DFT results

Compound & Symmetry & expt. & Theory & Calculated E$_{g}$ [eV] \\
\hline
Cu$_{6}$GaO$_{8}$Br & #225 & - & HSE06 & 0.6 \\
LiEuAsS$_{3}$ & #14 & band gap = 2.0 eV & HSE06 & 1.2 \\
ScTa$_{4}$B$_{6}$ & #65 & - & r2SCAN & 0.0 \\
hemimorphite (Zn$_{4}$Si$_{2}$O$_{7}$(OH)$_{2}$·H$_{2}$O) & - & - & r²SCAN+rVV10 & 3.8 \\